magnesium hexafluorosilicate (space group R-3, No. 148) by r²SCAN+rVV10 → calculated density 3.21 g/cm³, energy above the convex hull of competing phases -73 meV atom⁻¹, cohesion energy 5.14 eV per atom
zinc-blende indium phosphide, uniaxial [111] strain of -2.4% by mBJ → direction-averaged hole mass mh (harmonic mean) 0.258 m₀; vs experiment: unstrained InP (F-43m): hole mass 0.64 m_e (density-of-states)
silicon disulfide (space group P21/c, No. 14) by vdW-DF-cx → net magnetization 0.00 μB/atom
Cs4PtCrSe4 (cesium platinum chromium selenide) (space group P21, No. 4) by DFT (PBE) → formation enthalpy -0.83 eV per atom
Nb3TaN4 (niobium tantalum nitride) (space group P-6m2, No. 187) by DFT (PBEsol) (remark: without LO-TO splitting) → ω_max(Γ) 668 cm⁻¹
cubic rhenium trioxide (space group Pm-3m, No. 221), biaxially strained by +2.4% in the (001) plane by DFT (PBE) → average electron speed at the Fermi level 8.321 10⁵ m/s, energy difference ΔE with respect to the unstrained lattice 30.29 meV atom⁻¹, mean in-plane stress (negative in compression) 14.08 GPa
TiVAs2 (titanium vanadium arsenide) (space group P-3m1, No. 164) by DFT (PBEsol) → cell volume per atom 15.9 Å3/atom
Pb3S2I2 (space group C2/m, No. 12) by rev-vdW-DF2 → calculated density 6.46 g/cm³, energy above the convex hull of competing phases 27 meV atom⁻¹
MoSTe (space group F-43m, No. 216) by PET-OMAD-S (machine-learned potential) → bulk elastic modulus 63 GPa
lithium cyanamide (space group I4/mmm, No. 139), P = 3 GPa by PET-OMat-S (machine-learned potential) → cell volume per atom 11.2 Å3/atom; vs experiment: Li2CN2 (I4/mmm) at ambient pressure: volume 11.78 Å³/atom (diffraction)
CsLi2Cl3 (cesium lithium chloride) (space group Pbcn, No. 60) by r²SCAN+rVV10 → net magnetization 0.00 μB/atom
Li2MgZnAs2 (lithium magnesium zinc arsenide) (space group P-4m2, No. 115) by DFT (PBEsol) → calculated density 3.853 g/cm³, mean nearest-neighbour distance 2.597 Å, average distance from Zn to its 4 nearest neighbors 2.573 Å, average distance from Mg to its 4 nearest neighbors 2.644 Å
K2Na2PdH4 (potassium sodium palladium hydride) (space group I4/mmm, No. 139) by r²SCAN+rVV10 → calculated density 2.49 g/cm³, cohesion energy 2.27 eV per atom, density of states at the Fermi level 0.038 per eV per atom
MnRuP (manganese ruthenium phosphide) (space group P-62m, No. 189) by DFT (r2SCAN) → calculated density 7.75 g/cm³, energy above the convex hull of competing phases -148 meV atom⁻¹, cohesion energy 4.97 eV per atom, density of states at the Fermi level 0.27 per eV per atom
AlB2-type YB2 (space group P6/mmm) by DFT (r2SCAN) → lowest q = 0 optical phonon frequency ν_opt (minus sign if imaginary) 351.5 cm⁻¹
wurtzite BeO (space group P63mc) by PET-OMAD-S (machine-learned potential) → cell volume per atom 6.9 Å3/atom; vs experiment: volume 6.90 Å³/atom (diffraction)
Sr2Hf(CN2)4 (space group C2/m, No. 12) by hybrid DFT (HSE06) → calculated energy band gap 3.46 eV
LiMgGaH6 (lithium magnesium gallium hydride) (space group P42nm, No. 102) by DFT (r2SCAN) → cell volume per atom 9.0 Å3/atom
La2IrI (lanthanum iridium iodide) (space group R-3m, No. 166) by DFT (PBEsol) → smallest principal value of the phonon-limited resistivity tensor at 300 K 29.24 uOhm cm, ρ_max/ρ_min over crystal directions 4.30, phonon contribution to the electrical resistivity at 77 K (Ziman formula) 8.48 uOhm cm, temperature coefficient of resistivity (TCR) due to electron-phonon scattering at 300 K 0.34 % per K, electron momentum relaxation time at 300 K (Drude model) 23.2 fs, Drude plasma frequency ωp from PBEsol 2.32 eV
rock-salt lithium bromide (space group Fm-3m, No. 225) by DFT (PBEsol) → lattice constant a 5.410 Å, calculated density 3.643 g/cm³, mean nearest-neighbour distance 2.705 Å, minimum first-shell coordination distance d_min of Li 2.705 Å, largest Li–ligand distance in the first coordination shell 2.705 Å; vs experiment: a = 5.5 Å (rock-salt, powder X-ray diffraction), density 3.464 g/cm³ (NaCl structure)
VGeSi (space group I4mm) by DFT (PBEsol) → bulk resistivity at room temperature 12.0 uOhm cm
intermetallic TiRu2Al (space group P4/mmm, No. 123) by DFT (PBE) → N(E) within ~0.2 eV of EF 0.622 states/eV per atom, average electron speed at the Fermi level 4.065 10⁵ m/s
intermetallic MoV2 (space group Fd-3m, No. 227), fixed TaV2 cell by DFT (PBEsol) → EPC constant λ 0.372, electron mean free path (EMFP) at 300 K 6.558 nm
CsMgFeSe3 (cesium magnesium iron selenide) (space group Cmcm, No. 63) by r²SCAN+rVV10 → largest local moment 3.51 μB, magnetic polarization J 0.00 T, energy advantage of parallel spin alignment over the best alternative arrangement -219.5 meV per magnetic atom